Calculated properties

Crystal, Symmetry, System, Functional, Remark, Result, measured
tetragonal Au2ZnSiTe4, I-4, -, HSE06, -, frequency of the lowest Γ-point optical mode (negative values denote imaginary frequencies) 21.77 1/cm, -
tetragonal Sc5AgGa4, P4/mmm, -, r²SCAN, -, Vzz at the Ag nucleus 0.91 ×10²¹ V/m²; electric field gradient asymmetry η at the silver nucleus 0.00, -
tetragonal PbTiO3, P4mm, +2.4% shear strain between [100] and [001], PBEsol, -, E_strain 1.321 meV per atom; shear stress σs 1.423 GPa, -
NiCoPuO6, P-31c, -, r2SCAN+U, -, net magnetic moment μ 0.33 μB/atom, -
rhombohedral ScTa6Cl18, R-3, -, r2SCAN shifted to the HSE06 gap, -, ordinary-ray index of refraction at a wavelength of 589 nm 1.89; refractive index along the c axis at 589 nm 1.84, -
"CdS0.5625Te0.4375/Hg0.125Cd0.875Se heterojunction, coherently strained to (001)-oriented CdSe", -, -, HSE06 with spin–orbit coupling, -, barrier height for electrons going from CdS0.5625Te0.4375 to Hg0.125Cd0.875Se -0.429 eV; barrier height for holes going from CdS0.5625Te0.4375 to Hg0.125Cd0.875Se 0.256 eV; theoretical energy gap of CdS0.5625Te0.4375 1.312 eV; theoretical energy gap of Hg0.125Cd0.875Se 1.140 eV, -
cubic Sr2RuH6, Fm-3m, -, PBEsol, -, atomic volume 11.8 A^3/atom, volume 12.19 Å³/atom (diffraction)
α-Mg2C3, -, -3.6% biaxial strain in the (001) plane, r²SCAN, -, a-axis length 5.074 Å; b-axis length 6.172 Å; c-axis lattice parameter 3.849 Å; density 2.332 g/cm³; mean nearest-neighbour (NN) spacing 1.650 Å; shortest C nearest-neighbour distance 1.317 Å, "Mg2C3 (Pnnm): a = 5.279 Å (powder X-ray diffraction, on the paper's own axes); unstrained Mg2C3 (Pnnm): density 2.204 g/cm³ (X-ray)"
1T-SnSeS, -, -, r2SCAN and r2SCAN+rVV10, signs depend on the cell's orientation, linear EO (Pockels) coefficient r22 1.21 pm/V; linear EO (Pockels) coefficient r33 0.94 pm/V; linear EO (Pockels) coefficient r51 0.72 pm/V; linear EO (Pockels) coefficient r13 0.45 pm/V, -
orthorhombic ordered In0.5Ga0.5N, Pmc21, -, r²SCAN, -, maximum directional lattice thermal conductivity at 300 K from the Boltzmann transport equation with r2SCAN 87.44 W/(m K), -
Cd2Zn2STe3, P3m1, -, HLE16, -, hole effective mass (harmonic mean over directions) 0.438 m_e, -
tetragonal CuAl2 (101) deposited on cubic Si (100), -, -, r2SCAN+rVV10 with HSE06 band edges, this method failed a lab check: a barrier's change between two metals on one substrate, n-type Schottky barrier 0.551 eV; p-type Schottky barrier 0.565 eV, -
rhombohedral Ba7CaIr2O12, R32, -, r²SCAN, -, rate of change of the band gap with pressure -9.8 meV/GPa; theoretical V(dE_g/dV) 0.94 eV; theoretical rate of change of the minimum vertical gap with the natural logarithm of volume 0.94 eV; logarithmic volume derivative of the magnetic moment 0.09; K 95.6 GPa, -
orthorhombic Ag2GeTe3, Cmc21, -, r2SCAN+rVV10, -, energy above hull (E_hull) 19 meV per atom; cohesion energy 3.03 eV atom⁻¹; density 6.04 g/cm³; formation energy per atom including spin-orbit coupling -0.041 eV atom⁻¹, -
rhombohedral Rb2UTaS6, R-3m, -, r2SCAN+rVV10, -, E_form -1.44 eV atom⁻¹, -
cubic K2HfF6(110) slab, Fm-3m, "terminated by 2 F, with K2HfF2 beneath, from the bulk band edges", r²SCAN, -, surface electron affinity χ 1.27 eV, -
tetragonal SrCoZn2Ga(110) slab, P4/mmm, "terminated by 2 Zn, with SrCoGa beneath", r²SCAN, -, work function φ 3.71 eV, -
rhombohedral ordered MgS0.5Te0.5, R3m, -, LDA, -, "theoretical direct gap Eg,dir 1.292 eV", -
tetragonal Ca2CuAgCoO2S2, I-4m2, -, r²SCAN, doubtful, maximum local spin moment 2.196 Bohr magnetons, -
orthorhombic Pd4Se, Fdd2, -, PBEsol, -, atomic volume 15.4 A^3/atom, -
orthorhombic Sr2AgCu3P4, C222, "Mn_Cu center (5-fold site), 1 in 9", PBEsol, -, D(E) averaged from about 0.4 eV below to about 0.4 eV above EF 0.322 states/eV per atom, -
tetragonal NbZnGa, P4/nmm, -, r²SCAN, -, occupation n_4d per Nb atom 4.5; centroid of the occupied Nb 4d PDOS (EF = 0) -2.22 eV; occupation n_3d per Zn atom 9.9; centroid of the occupied Zn 3d PDOS (EF = 0) -8.07 eV; occupation n_4s per Ga atom 1.2; centroid of the occupied Ga 4s PDOS (EF = 0) -7.52 eV, -
tetragonal CaSc3Pd4, P4/mmm, -, r²SCAN, -, reflectance at 450 nm 36 %; reflectance at 550 nm 44 %; reflectance at 633 nm 61 %; reflectance at 650 nm 64 %, -
TiNbPt3Al3, Pmm2, -, r²SCAN, -, atomic volume 15.4 A^3/atom, -
hexagonal TlLaSe2, P63/mmc, -, r2SCAN+rVV10, -, ⟨V_Bader⟩(Tl) 32.8 Å3; ⟨V_Bader⟩(La) 22.2 Å3; ⟨V_Bader⟩(Se) 36.0 Å3, -
TaAs, I41md, holes, r2SCAN with spin–orbit coupling, "The undoped crystal's own electrons and holes change the coefficient by 10 μV/K or more up to 10²⁰ per cm³ at 300 K, up to 10²⁰ at 600 K and up to 10²¹ at 900 K, and the second set's often at heavier doping and lower temperature too. Those values, of which some even have their sign reversed, hang on the overlap, and on giving electrons and holes the same relaxation time. r2SCAN can close a real gap. HSE06 gives these bands no gap", maximum S²σ/τ at 300 K 9.4 ×10¹⁰ W/(m K² s); maximum S²σ/τ at 600 K 22 ×10¹⁰ W/(m K² s); maximum S²σ/τ at 900 K 34 ×10¹⁰ W/(m K² s), -
tetragonal Zr10NiSnSb4, I422, 119Sn nuclear gamma resonance (NGR) spectrum, r²SCAN, -, Sn isomer shift relative to CaSnO3 or SnO2 1.64 mm/s; quadrupolar splitting for Sn -0.82 mm/s; Vzz at the Sn nucleus 9.86 ×10²¹ V/m²; electric field gradient asymmetry η at the tin nucleus 0.00, -
monoclinic La2ScGa, P21/m, -, r²SCAN, -, absorptive part of the interband relative permittivity at 3 eV 13; absorptive part of the interband relative permittivity at 5 eV 5.4, -
monoclinic C4H10Cl4MoO2, Cc, -, r2SCAN+rVV10, -, occupation n_4d per Mo atom 4.1; barycentre of the filled part of the Mo 4d band referenced to the valence band edge Ev -3.15 eV; occupation n_1s per H atom 0.6; barycentre of the filled part of the H 1s band referenced to the valence band edge Ev -5.73 eV; occupation n_2p per C atom 2.8; barycentre of the filled part of the C 2p band referenced to the valence band edge Ev -6.16 eV, -
RbMg4P2As, P4/mmm, -, r²SCAN, -, "frequency of the lowest Γ-point optical mode (negative values denote imaginary frequencies) 35.52 1/cm; κl,avg (300 K) 2.495 W/(m K); lattice thermal conductivity perpendicular to the c axis at 300 K 3.420 W/(m K); κL along the c axis at 300 K 0.645 W/(m K); average lattice thermal conductivity of the isotopically pure crystal at 300 K 2.558 W/(m K)", -
L12 CuAu3 (110)/orthorhombic AlInN2 (100) [wurtzite (11-20)] junction, -, -, r2SCAN+rVV10, -, shortest interatomic distance across the interface 1.91 Å; interface dipole potential step ΔV 0.43 eV, -
orthorhombic Zr2GaP, Cmcm, -, r²SCAN, -, frequency of the lowest Γ-point optical mode (negative values denote imaginary frequencies) 74.07 1/cm, -